Simulation summary

[r2SCAN+rVV10] Mg6 O6 S1 (space group P2): formation energy = -2.73 eV/atom
[PET-OMAD-S (machine-learned potential)] O3-NaRhO2 (space group R-3m): cell volume per atom = 10.7 Å³/atom; vs measured: volume = 10.75 Å³/atom (diffraction)
[derived from perturbation theory for the dielectric response (r2SCAN)] K2PtTe2 (space group Immm): highest principal index of refraction = 3.09, average transverse effective charge of platinum = 0.10 e
[r2SCAN+rVV10] KCuZrTe3 (space group Cmcm): Q_LSP (−ε′/ε″) at 633 nm = 0.00, R(633 nm) = 40 %, visible light transmittance of a film 10 nm thick = 40 %, difference in reflectivity between polarization directions at a wavelength of 633 nm = 20 points